TiAlB4 (P6/mmm, no. 191) by r²SCAN → volume 8 Å³ per atom
FeC6N6H4 (P21/c, no. 14) by r2SCAN+rVV10 → volume 13 Å³ per atom [experiment: volume = 13.69 Å³/atom (diffraction)]